First-principles data

Task: estimate the PBEsol result for RbAcSe2 (space group P63/mmc).
Answer: lowest Γ-point phonon frequency excluding acoustic modes (imaginary reported as negative) 25.89 cm-1, one-third of the trace of the high-frequency dielectric tensor 5.030, n∞ (orientational average) 2.243 and birefringence (ne − no) -0.252

Q: What does r2SCAN+rVV10 give for TlCoUSe3 (space group Cmcm)?
A: The mean Tl Bader volume is 29.4 Å³, the mean Co Bader volume is 14.2 Å³, the mean U Bader volume is 20.4 Å³ and the mean Se Bader volume is 30.3 Å³.

Task: estimate the LDA result for demicheleite-(Cl) (bismuth thiochloride).
Answer: ΔHf -0.77 eV per atom
As measured, it has a formation enthalpy of -207.5 kJ/mol (powder, 298 K, decomposition pressure measurements).

Task: estimate the r2SCAN + spin-orbit coupling result for Ag3PTe4 (space group Pmn2_1, orthorhombic) (remark: The undoped crystal's own electrons and holes change the coefficient by 10 μV/K or more up to 10¹⁸ per cm³ at 300 K, up to 10¹⁹ at 600 K and up to 10²⁰ at 900 K, and the second set's often at heavier doping and lower temperature too. Those values hang on the gap, and on giving electrons and holes the same relaxation time. r2SCAN usually makes a gap too narrow. HSE06 gives these bands a gap of 0.52 eV).
Answer: intrinsic S at T = 900 K (DOS scattering model) -45 μV K⁻¹

Task: estimate the HISS result for GaSBr (space group Pmn21).
Answer: calculated smallest direct gap 3.940 eV

Task: estimate the HSE06 + spin-orbit coupling result for hole-type charge carriers in Cu3Mg2O6Sb (space group R-3c, rhombohedral).
Answer: S (900 K, doping 1e+18 cm⁻³) 870 μV K⁻¹, S (900 K, doping 1e+19 cm⁻³) 672 μV K⁻¹, S (900 K, doping 1e+20 cm⁻³) 473 μV K⁻¹ and S (900 K, doping 1e+21 cm⁻³) 276 μV K⁻¹

Q: What does r2SCAN give for Sc4Mg5Ag (space group P4/mmm)?
A: The modulus of rigidity (G) is 28.6 GPa, the elastic modulus (E) is 72.8 GPa, the Poisson's ratio ν is 0.27, the ρ_calc is 3.06 g cm⁻³, the incompressibility K is 53.9 GPa and the universal anisotropy index A^U is 4.0.

Q: What does r2SCAN + spin-orbit coupling give for CaSn4Se5 (calcium tin selenide) (space group Immm, orthorhombic) (remark: The undoped crystal's own electrons and holes change the coefficient by 10 μV/K or more up to 10¹⁸ per cm³ at 300 K, up to 10¹⁹ at 600 K and up to 10¹⁹ at 900 K, and the second set's often at heavier doping and lower temperature too. Those values hang on the gap, and on giving electrons and holes the same relaxation time. r2SCAN usually makes a gap too narrow. HSE06 gives these bands a gap of 0.23 eV)?
A: The intrinsic Seebeck coefficient at 300 K is 72 μV K⁻¹, the intrinsic Seebeck coefficient at 600 K is 49 μV K⁻¹ and the intrinsic Seebeck coefficient at 900 K is 43 μV K⁻¹.

Q: What does PET-OMat-S (machine-learned potential) give for CsYS2 (cesium yttrium sulfide) (space group P6_3/mmc, hexagonal)?
A: The Tr(κL)/3 at 300 K is 3.192 W/m-K, the κL (⊥ c, 300 K) is 3.693 W/m-K, the lattice thermal conductivity κL along c at 300 K is 2.189 W/m-K and the mean phonon thermal conductivity κph at 300 K, excluding phonon-isotope scattering is 3.198 W/m-K.

Q: What does rev-vdW-DF2 give for α-silver orthovanadate?
A: The atomic volume is 14.5 Å3/atom.
In experiments on it, the volume is 14.58 Å³/atom (100 K, diffraction).

Q: What does r2SCAN+rVV10 give for CaAgBi2 (space group P4/mmm)?
A: The ε′(633 nm) is -7.8 and the imaginary relative permittivity (2nk) at 633 nm is 9.7.

Task: estimate the r2SCAN+rVV10 result for Mg3Hg2Se5 (space group I-4m2).
Answer: ratio of bulk modulus to shear modulus 3.43, longitudinal wave speed cL 3.67 km s⁻¹, vt 1.68 km s⁻¹, vm 1.90 km s⁻¹, θ_Debye 188 K and lower limit of lattice thermal conductivity 0.43 W/m-K

Q: What does r2SCAN give for Fe2VSi (space group Fm-3m)?
A: The modulus of rigidity (G) is 131 GPa, the elastic modulus (E) is 326 GPa, the Poisson's ratio ν is 0.24, the ρ_calc is 7.10 g cm⁻³, the incompressibility K is 209 GPa and the universal anisotropy index A^U is 0.15.

Q: What does HSE06 give for cadmium(II) selenide (space group R3m, rhombohedral)?
A: The calculated electronic band gap is 1.56 eV.
Experiment gives CdSe (phase not stated) a band gap of 1.83 eV (single crystal, 80 K, direct).

Task: estimate the r2SCAN result for tetragonal garnet calcium metagermanate (at T = 300 K).
Answer: force from third-order IFCs as % of that from second-order IFCs at classical thermal displacements 15, percent of heat-carrying phonon scattering due to four-phonon processes 4 and percentage contribution of tunneling to thermal conductivity 17

Q: What does PET-MAD-S 1.6 (machine-learned potential) give for RbNa2F3 (space group Immm)?
A: The atomic volume is 16.0 Å3/atom.